Simulation summary

crystal	space group	system	functional	remark	result	expt.
monoclinic CeIn2GaCl6	No. 14	-	r²SCAN+U	-	Vzz at the In nucleus 1.34 ×10²¹ V/m²; quadrupole asymmetry parameter for indium 0.69; absolute value of eQV_zz/h at the indium nucleus 25.0 MHz; max. NQR freq. (In) 4.00 MHz; Vzz at the Ga nucleus 0.95 ×10²¹ V/m²; quadrupole asymmetry parameter for gallium 0.42	-
Zr3MoC4	I4/mmm	-	HSE06	-	calculated band gap Eg 0.00 eV	-
chalcopyrite magnesium silicon phosphide	-	evaluated at temperature T = 300 K	r2SCAN	-	lattice thermal conductivity κL 26 W/m·K; κL (isotopically pure) 27 W/m·K; lattice thermal conductivity at a grain size of 100 nm 11 W/m·K; phonon thermal diffusivity 16 mm²/s; isochoric volumetric heat capacity 1.65 MJ/(m³ K); specific-heat-weighted anharmonic phonon linewidth in percent of frequency 0.58	-
orthorhombic SrMgIn	No. 62	-	r2SCAN	-	rigidity modulus 18.9 GPa; modulus of elasticity 47.8 GPa; ν 0.26; theoretical density 4.11 g/cm^3; bulk modulus 33.1 GPa; universal elastic anisotropy index 0.53	-
triclinic MgGaAlTe3Se	No. 1	-	r²SCAN+rVV10 shifted to the HSE06 gap	-	refractive index n (λ → ∞) 2.60; high-frequency dielectric constant ε∞ 6.78; 589 nm refractive index 2.85; optical anisotropy Δn in the long-wavelength limit 0.053; birefringence (λ = 589 nm) 0.106; photon energy hν at the 1 per micron onset of direct absorption 2.67 eV	-
Pd7Sb	Fm-3m	-	r2SCAN	-	net spin moment 0.00 μ_B/atom	-
monoclinic SnSiS3	No. 14	evaluated at temperature T = 300 K	r²SCAN+rVV10	-	phonon frequency at 50% of cumulative κ_lat (grain size 100 nm) 38 cm⁻¹; phonon frequency at 90% of cumulative κ_lat (grain size 100 nm) 460 cm⁻¹	-
triclinic Zr13Pt2	No. 2	-	r2SCAN	-	Fermi-level density of states 1.00 per eV per atom	-
monoclinic Mg2TaNi3Sb3	No. 9	-	r2SCAN	-	rigidity modulus 72.0 GPa; modulus of elasticity 178 GPa; ν 0.24; theoretical density 7.90 g/cm^3; bulk modulus 112 GPa; universal elastic anisotropy index 0.00	-
monoclinic K2(SH)(SeH)	No. 6	-	r2SCAN	-	me* (19° from [10−1]) 0.37 m₀; electron effective mass along the b axis 0.40 m₀; me* (5° from [101]) 0.51 m₀	-
orthorhombic MnVSb2O8	No. 65	-	r²SCAN+U	-	Curie–Weiss temperature -94 K	-
tetragonal zinc orthotitanate	-	Nb on the Ti site	r²SCAN with HSE06 band edges	further charges may be stable	number of unpaired electrons per defect of charge +1 0.00; number of unpaired electrons per defect of charge 0 1	-
Sc6Mn5Al7	P63/mcm	-	r2SCAN	-	magnetization 0.29 T; spin polarization at the Fermi level -23 %	-
monoclinic MnNbO4	No. 6	-	r²SCAN+U shifted to the HSE06 gap	-	photon energy hν at the 1 per micron onset of direct absorption 3.57 eV; calculated blueshift of the absorption onset from the bandgap 0.31 eV; photon energy hν at the 10 per micron onset of direct absorption 4.50 eV; α at 589 nm (direct transitions only) 0.00 per μm; ideal solar cell efficiency for a 0.5 μm thick absorber with direct absorption only 0.9 %	-
Ag	Fm-3m	-	SevenNet-l3i5 (machine-learned potential)	-	shear modulus (VRH average) 21.60 GPa; Young's modulus E in the Hill approximation 60.15 GPa; elastic stiffness coefficient c11 111.1 GPa; elastic stiffness coefficient c12 84.28 GPa; elastic stiffness coefficient c44 29.72 GPa; Poisson's ratio (Voigt–Reuss–Hill average) 0.393	shear modulus = 28 GPa (single crystal), Young's modulus = 79 GPa (fcc), C11 = 124 GPa (single crystal, 300 K), C12 = 89.7 GPa (fcc, single crystal, 298 K), C44 = 46.1 GPa (A1, single crystal, 298 K, adiabatic), Poisson's ratio = 0.37 (fcc, annealed)
monoclinic Fe2Ni3Pt	No. 12	-	r2SCAN	-	magnetic moment at the Pt site 0.38 μB	-
monoclinic NiHf2S4	No. 12	-	r2SCAN	-	minimum nickel–sulfur bond distance d_min 2.38 angstrom; minimum hafnium–sulfur bond distance d_min 2.52 angstrom	-
wurtzite GaP	P63mc	+3.38% shear strain between [1-100] and [11-20]	LMBJ	-	conduction-band effective mass 0.37 m₀	GaP (F-43m): electron mass = 0.254 m_e (n-type, cyclotron mass, B along [100], pulsed-field cyclotron resonance)
triclinic Y4Zr3O12	No. 2	Co on the Zr site, site 1a: 0 0 0	r²SCAN with HSE06 band edges	-	emission FWHM at 300 K for hole capture in charge state -2 0.63 eV	-
inverse perovskite Sr3GeO	No. 62	-	r²SCAN+rVV10	-	ΔEf -1.64 eV/atom	-
rhombohedral Pb4Se3Te	No. 160	-	r2SCAN	without LO-TO splitting	highest optical phonon frequency at Γ 170 cm⁻¹	-
monoclinic Zr3Au2Al4	No. 12	-	r2SCAN	-	C46 2.2 GPa	-
Nb2Ni	Fmmm	(001) surface, no spin	r2SCAN	-	surface energy σ 2.44 J/m^2	-
Sr2Ag	Pnnm	-	HSE06	-	calculated band gap Eg 0.00 eV	-
orthorhombic Cs2Te5	No. 63	-	r²SCAN + SOC	The undoped crystal's own electrons and holes change the coefficient by 10 μV/K or more up to 10¹⁸ per cm³ at 600 K and up to 10¹⁹ at 900 K, and the second set's often at heavier doping and lower temperature too. Those values, of which some even have their sign reversed, hang on the gap, and on giving electrons and holes the same relaxation time. r2SCAN usually makes a gap too narrow. HSE06 gives these bands a gap of 0.83 eV	intrinsic a-axis conductivity per unit relaxation time (σa/τ) at T = 300 K 0.00011 ×10¹⁸ per Ω m s; intrinsic a-axis conductivity per unit relaxation time (σa/τ) at T = 600 K 0.032 ×10¹⁸ per Ω m s; intrinsic a-axis conductivity per unit relaxation time (σa/τ) at T = 900 K 0.24 ×10¹⁸ per Ω m s; relaxation-time-normalized electrical conductivity of the undoped crystal parallel to the b axis at 300 K 0.00024 ×10¹⁸ per Ω m s; relaxation-time-normalized electrical conductivity of the undoped crystal parallel to the b axis at 600 K 0.082 ×10¹⁸ per Ω m s; relaxation-time-normalized electrical conductivity of the undoped crystal parallel to the b axis at 900 K 0.88 ×10¹⁸ per Ω m s	-
orthorhombic TiWGe2Si2	No. 22	-	vdW-DF3-opt2	-	mean atomic volume 14.6 Å³/atom	-
orthorhombic MnIr	No. 51	-	HSE06	not the ground state; doubtful	calculated band gap Eg 0.00 eV	-
α-TiAu	-	-	PBEsol+DMFT	-	calculated band gap Eg 0.00 eV	-
rhombohedral Sc2AsS (11-20)	No. 166	5.6 Å slab	HSE06	-	calculated band gap Eg 0.00 eV	-
Tl2SeOF4	Cmcm	-	r²SCAN+rVV10	-	in-plane effective electron mass m*e,∥ 0.38 m₀; electron density-of-states effective mass 0.59 m₀; conduction band effective density of states Nc at 300 K 1.1e+19 cm⁻³; energy separation to the next conduction band 0.38 eV; mh 1.2 m₀; hole effective mass parallel to the layers 0.84 m₀	-
rhombohedral CuAu4Zn2Ge	No. 166	-	r2SCAN	-	bulk resistivity times mean free path along the axis where the product is largest 10.9 ×10⁻¹⁶ Ω m²	-
Tl3MnCl5	I4/mcm	-	HISS	-	net spin moment 0.56 μ_B/atom	-